* BaSr2CaSb2O (I4mm), holes: r2SCAN + SOC (remark: The undoped crystal's own electrons and holes change the coefficient by 10 μV/K or more up to 10¹⁸ per cm³ at 900 K, and the second set's often at heavier doping and lower temperature too. Those values hang on the gap, and on giving electrons and holes the same relaxation time. r2SCAN usually makes a gap too narrow. HSE06 gives these bands a gap of 1.27 eV) thermopower at 300 K for a doping level of 1e+18 cm⁻³ 427 μV/K, thermopower at 300 K for a doping level of 1e+19 cm⁻³ 235 μV/K, thermopower at 300 K for a doping level of 1e+20 cm⁻³ 76 μV/K, thermopower at 300 K for a doping level of 1e+21 cm⁻³ 25 μV/K
* Sr₂ZnAl₃ (Pmm2): r²SCAN spectral extent of optical hyperbolicity 0.00 eV, avg. Im ε_inter for λ from 800 to 2500 nm 18
* SrLaTa2O3N3 (P1): r²SCAN computed nonpolar reference bandgap 0.45 eV
* In2Al2P3As (P-4m2), +3% uniaxial strain along [110], other dimensions held: GFN1-xTB (tight binding) elastic strain energy 6.130 meV atom⁻¹, σ (uniaxial, tension positive) 2.699 GPa
* Rb₂NpO₃ (Cmc2₁): r²SCAN CBM effective mass 7.70 m_0
* Ti3Co5 (Cmmm): PBEsol+DMFT at 600 K with a fixed double counting percentage of magnetic-ion-derived states at the poorer edge of the DMFT gap Eg, reported as 0 if Eg is zero or set by a wide band 0.00 %
* AgGaSTe (P3m1): rev-vdW-DF2 computed bandgap energy 0.00 eV
* NaLi₄Cu₃F₁₂ (Im3̄): r²SCAN mean atoms-in-molecules (AIM) charge on Na 0.92 e, mean atoms-in-molecules (AIM) charge on Li 0.92 e, mean atoms-in-molecules (AIM) charge on Cu 1.45 e, mean atoms-in-molecules (AIM) charge on F -0.74 e
* Al₂In₂PAsSb₂ (Cm), uniaxial strain ε = -1.5% along [100]: HSE06 lowest Γ-point phonon frequency excluding acoustic modes (imaginary reported as negative) 40.04 cm-1
* FeBi₂ (I4/mcm): r2SCAN+DMFT at 600 K with a fixed double counting percentage of magnetic-ion-derived states at the poorer edge of the DMFT gap Eg, reported as 0 if Eg is zero or set by a wide band 0.00 %
* MgCuIn₃ (P2₁/c): r²SCAN closest Mg–Cu contact distance 2.77 angstrom, closest Cu–In contact distance 2.79 angstrom
* dimolybdenum pentoxide (Mo₂O₅) (Pmmn): r2SCAN+U+rVV10 magnetization M 0.00 μB per atom
* Co8Ru8InAl15 (P4/nmm): r²SCAN largest site-resolved magnetic moment 1.02 Bohr magnetons, magnetisation μ0M 0.00 T, absolute value of the spin polarization at EF 0.00 %, magnetic energy difference ΔE = E_other − EFM (lowest-energy other order) -15.8 meV per magnetic atom
* Li₃PuO₄ (I4/mmm): r²SCAN hull distance 0.0 meV atom⁻¹, cohesive energy 5.00 eV/atom, crystal density 6.63 g/cm^3, ΔHf (incl. SOC) -2.625 eV/atom; vs lab value: Li3PuO4 (tetragonal): density = 6.45 g/cm³
* TaNb2Si6 (C222): MS-B86bl computed bandgap energy 0.00 eV
* SnSb2F8 (C2/m): r2SCAN+rVV10 hull distance 120 meV atom⁻¹, cohesive energy 3.84 eV/atom, crystal density 4.73 g/cm^3, ΔHf (incl. SOC) -2.363 eV/atom
* TlErCr₂O₈ (P3̄m1): r²SCAN (remark: 4f levels left out) computed minimum direct band gap 2.90 eV, computed fundamental gap including spin–orbit effects 2.89 eV, computed smallest same-k valence-to-conduction gap with SOC 2.89 eV
* Na₃Li₂IO₆ (C2/m): r²SCAN hull distance 13 meV atom⁻¹, cohesive energy 3.59 eV/atom, crystal density 3.64 g/cm^3, ΔHf (incl. SOC) -1.530 eV/atom
* Y17Al12 (I-43m): r²SCAN enthalpy of formation -0.31 eV/atom
* MnCo2Al (Fm-3m), +2.4% biaxial strain in the (111) plane: r²SCAN density of electronic states g(E) within roughly 0.2 eV on either side of the Fermi level 0.673 states/eV per atom, mean carrier speed at the Fermi energy 1.905 10⁵ m/s, spin polarisation in the vicinity of the Fermi level 10.30 %, highest spin moment of any atom 3.005 Bohr magnetons, elastic strain energy 18.11 meV atom⁻¹, mean in-plane stress (negative in compression) 9.963 GPa
* α-quartz silicon(IV) oxide, substitutional Hf impurity at the Si site adjacent to a substitutional Hf impurity at the Si site: PBE0 association energy (> 0 is attractive) for Hf_Si (q = 0) + Hf_Si (q = 0) -> (Hf_Si-Hf_Si) (q = 0) -0.27 eV, association energy (> 0 is attractive) for Hf_Si (q = -1) + Hf_Si (q = 0) -> (Hf_Si-Hf_Si) (q = -1) 0.40 eV
* CrB-type niobium monoboride: r²SCAN resistivity ρa at T = 300 K 13 μΩ·cm, ρ (I ∥ b) at 300 K 8.9 μΩ·cm, resistivity parallel to c at 300 K 8.4 μΩ·cm; vs lab value: resistivity = 64.5 μΩ cm (293 K, compiled value from a 1956 measurement)
* zinc blende Ge₀.₅Si₀.₅, Cr interstitial, at the chemical potential limit most favorable to the defect: r2SCAN with HSE06 band edges defect formation energy at mid-gap 2.79 eV
* NbMoSi2C4 (P3m1), P3m1 order with 20% unlike pairs: PBEsol density of electronic states g(E) within roughly 0.4 eV on either side of the Fermi level 0.422 states/eV per atom, relative energy vs. the P3m1 ordering with 40% heteroatomic pairs -91.69 meV atom⁻¹
* Fe₂Ge (I4/mmm): r²SCAN Vzz(Fe) -3.17 ×10²¹ V/m², quadrupole asymmetry parameter for iron 0.00, Vzz(Ge) -6.44 ×10²¹ V/m², quadrupole asymmetry parameter for germanium 0.00, magnitude of e²qQ/h at the Ge site 30.5 MHz, highest Ge NQR frequency 5.09 MHz
* Cs2HoNp3O12 (R-3m): HSE06 (remark: 4f levels left out) computed Eg (one spin channel) 3.44 eV
* LiYMgCl₆ (P3̄1c): r²SCAN Vzz(Li) -0.007 ×10²¹ V/m², quadrupole asymmetry parameter for lithium 0.00, magnitude of e²qQ/h at the Li site 0.0072 MHz, highest Li NQR frequency 0.0036 MHz, Vzz(Y) 2.27 ×10²¹ V/m², quadrupole asymmetry parameter for yttrium 0.00
* LaHo₃S₆ (P2₁/m): r2SCAN shifted to the HSE06 gap n(0) 2.49, electronic dielectric constant 6.18, 589 nm refractive index 2.65, long-wavelength birefringence 0.023, Δn at 589 nm 0.028, direct optical absorption onset E_onset at 1 μm⁻¹ 2.57 eV
* Pd5Ga2 (Pnma): r²SCAN ρλ along the worst axis 29.5 ×10⁻¹⁶ Ω m²
* BaVO₃ (P1): r2SCAN+U a-axis electron effective mass 4.4 m_0, effective mass of electrons at an angle of 23° to the crystallographic c axis 21 m_0, me* at 23° from the (010) plane normal 29 m_0
* Y₂CuAuGe₂ (P3m1): r²SCAN K0 96 GPa
* BaSrAuZn (Amm2): r²SCAN computed bandgap energy 0.00 eV